First-principles data

derived from displacements and Berry phases for the dielectric response (r²SCAN+U) run on LuVO3 perovskite finished: lowest polar phonon frequency = 105 cm⁻¹
r²SCAN run on BaPtIn2 (space group Cmcm, orthorhombic) finished: dimensionless electron–phonon coupling (EPC) strength λ = 0.36, proportion of the total e-ph coupling strength λ carried by the three lowest-lying branches = 27 %, SC transition temperature (Tc) = 0.00 K, anisotropic superconducting transition temperature = 0.00 K, Sommerfeld constant γ including the electron-phonon factor (1 + λ) = 5.2 mJ/(K² mol of formula units), spin-summed Fermi-level DOS = 0.40 per eV per atom
r²SCAN run on FeCo4Ni4 (space group I4/mmm, tetragonal) finished: formation enthalpy = 0.0 eV atom⁻¹
HSE06 run on Zr3NiAgCuAl3 (space group P-6, hexagonal) finished: average DOS within approximately ±0.2 eV of the Fermi level = 0.334 states/eV per atom
r²SCAN run on AgGaTe2 (space group I-42d, tetragonal) finished: computed minimum direct band gap = 0.715 eV; vs observed: band gap = 1.36 eV
r²SCAN+rVV10 run on ordered ZrBr1.5Cl1.5 (space group P-62m, hexagonal) finished: energy above hull (E_hull) = 11 meV atom⁻¹, cohesive energy (E_coh) = 4.39 eV atom⁻¹, ρ_calc = 3.80 g/cm3
r²SCAN+U+rVV10 run on TiSe2O5 (space group C2/c, monoclinic) finished: elastic tensor component C46 = -17.4 GPa
r²SCAN run on TaNbMoP3 (space group Amm2), (010) surface, 4.9 Å film (remark: doubtful: the cells may differ in a second way, such as a distortion that only some of them made, so their differences needn't come from the stated change) finished: work function = 4.4 eV